Compound; Space group; System; Theory; Remark; Result; experiment
Ti₅Zn₂Al; I4/mmm, #139; -; r2SCAN; -; total magnetic moment per atom 0.3 μ_B/atom; -
MnGeS₄; C2/m, #12; -; r2SCAN+rVV10; -; electron band mass 0.78 mₑ; -
In₂Ti₉N₈; P-3m1, #164; spin-orbit: if heavy; r2SCAN with the coupling to phonons; -; r2SCAN electronic specific heat coefficient γ, including any spin-orbit correction 34.47 mJ/(mol K²); -
In3AsSe6; P-1; interstitial In; r2SCAN+rVV10 with HSE06 band edges; further charges may be stable; "zero-phonon line for hole capture in charge state +2 1.14 eV; reorganisation energy λ for hole capture by a centre of charge +2 0.36 eV; mean phonon energy ħω for hole capture at q = +2 18 meV; S (Huang–Rhys, lower bound) for h⁺ capture at q = +2 20.2; classical activation barrier to radiationless hole capture at a centre of charge +2 0.41 eV; peak photon energy emitted if hole capture by the +2 charge state is radiative 0.78 eV"; -
chalcopyrite AgAlTe₂; -; (110) biaxial strain, ε = +1.6%; PBEsol; -; wavenumber of the lowest-lying optical phonon at the Brillouin zone centre (negative if imaginary) 33.87 cm-1; -
C₇H₁₀Al₃FNO₁₂P₃; P-1, #2; -; r2SCAN+rVV10; -; "convex hull distance ΔE_hull 82 meV/atom; cohesive energy per atom 5.30 eV per atom; D_calc 2.13 g/cm^3"; -
MgAuGa; P-62m, #189; -; r2SCAN; -; cell volume per atom 18 Å3/atom; volume = 17.62 Å³/atom (296 K, diffraction)
Ir₂CuB₂; I4/mmm, #139; -; r2SCAN; -; computed electronic band gap Eg with SOC included 0.00 eV; -
C₁₀H₁₀N₂O₃; P2₁, #4; -; r2SCAN; -; r2SCAN band gap without spin-orbit coupling 3.91 eV; -
GaSb; -; Sn-on-Ga substitution, defect formation energy minimized over growth conditions; r2SCAN+rVV10 with HSE06 band edges; further charges may be stable; "defect formation energy of the +1 charge state for EF at the valence band edge 0.02 eV; defect formation energy of the 0 charge state for EF at the valence band edge 0.89 eV; defect formation energy of the -1 charge state for EF at the valence band edge 2.13 eV"; -
Sc4Co3; R-3m; -; SevenNet-0 (machine-learned potential); -; bulk modulus 83 GPa; -
Cs₂AgBiBr₆; Fm-3m, #225; -; AM05; -; bulk modulus 22 GPa; bulk modulus = 27.3 GPa
Cs₂CuAuCl₂Br₄; I4/mmm, #139; -3% strain applied along the [100] axis; PBEsol; -; "E_strain 1.888 meV/atom; uniaxial stress (+ tensile, − compressive) -0.671 GPa"; -
CsAgF5; C2/m; -; PBEsol; without LO-TO splitting; highest-frequency Γ mode without LO–TO splitting 597 cm-1; -
CoCO3; R-3c; -; vdW-DF2; -; computed energy band gap 0.7 eV; -
CaGa2S4; Fddd; (001) surface, ending in half a plane of Ca over S, Ga2S2, S, Ca and S, from the bulk band edges; r2SCAN; -; VBM depth below vacuum 5.0 eV; -
C₂₂H₁₆CoN₁₄S₂; P-1, #2; -; r2SCAN+rVV10; -; formation energy from the elements 0.1 eV per atom; -
Ni₄Mo₄O₁₇(O₂); P1, #1; -; r2SCAN+U; -; VB1–VB2 splitting in the spin channel of the VBM 0.10 eV; -
La₃AgSiS₇; P6₃, #173; evaluated at temperature T = 300 K; r2SCAN; -; "κL,a 1.6 W/mK; b-direction phonon thermal conductivity kph 1.6 W/mK; phonon thermal conductivity parallel to c 3.7 W/mK"; -
TbMo6Se8; R-3; -; r2SCAN; -; "CIE L* 72; CIELAB red-green coordinate a* 0.00; CIELAB b* (+ yellow, − blue) 1; CIELAB chroma C* 1"; -
Sc₆IrAl₅; Cmmm, #65; -; r2SCAN; -; "bandwidth of hyperbolic dispersion 0.00 eV; average imaginary part of the interband relative permittivity (800–2500 nm) 33"; -
LaZrTe3; C2/m; (001) surface, 9.4 Å film; PET-MAD-S 1.6 (machine-learned potential); -; surface energy 0.3 J/m^2; -
RbSeO₄; P-1, #2; -; HSE06+BSE; -; "binding energy of the lowest zero-momentum exciton 3.212 eV; energy of the first bright exciton 4.110 eV"; -
BaMnAgP; P4/nmm, #129; -; r2SCAN; -; "reflectance at a wavelength of 450 nm 35 %; reflectance at a wavelength of 550 nm 32 %; reflectance at a wavelength of 633 nm 34 %; reflectance at a wavelength of 650 nm 34 %"; -
Co2P2O7; P21/c; neutral O vacancy (site 4 of 4), 44-atom cell; HSE06; not the ground state; "average outward displacement of the defect's nearest neighbors -0.215 Å; largest host-atom relaxation distance 0.249 Å"; -
AgPdTe₃; P-1, #2; -; HSE06; -; computed energy band gap 0.0 eV; -
Sr₂PtO₄; I4₁/acd, #142; -; r2SCAN; -; "Pt–O nearest-neighbor distance 2.01 Å; Sr–O nearest-neighbor distance 2.43 Å"; -
Nd₃S₂Cl₅; P2₁/c, #14; -; r2SCAN+rVV10; -; "b-axis electron effective mass 1.6 mₑ; conduction-band effective mass along c 2.5 mₑ; conduction-band effective mass along the bc-plane normal 15 mₑ"; -
Ni2In3 on InAlP2(001); -; -; r2SCAN with HSE06 band edges; this method failed its lab check; "n-SBH 1.16 eV; p-SBH 1.08 eV"; -
RhSb₂O₆; P4₂/mnm, #136; Mössbauer hyperfine parameters of 121Sb; r2SCAN; -; "Sb isomer shift δ (vs. InSb) 2.95 mm/s; electric quadrupole interaction parameter eQV_zz for antimony 2.96 mm/s; zz component of the Sb electric-field-gradient tensor in its principal axis system -6.75 ×10²¹ V/m²; (Vxx − Vyy)/Vzz at the Sb site 0.38"; -
CaMgPN₃; Cm, #8; (2,2) superlattice; PBEsol; -; formation energy from the elements -1.1 eV per atom; -
CaLaNi₂Al₄; Amm2, #38; -; r2SCAN; -; formation energy from the elements -0.5 eV per atom; -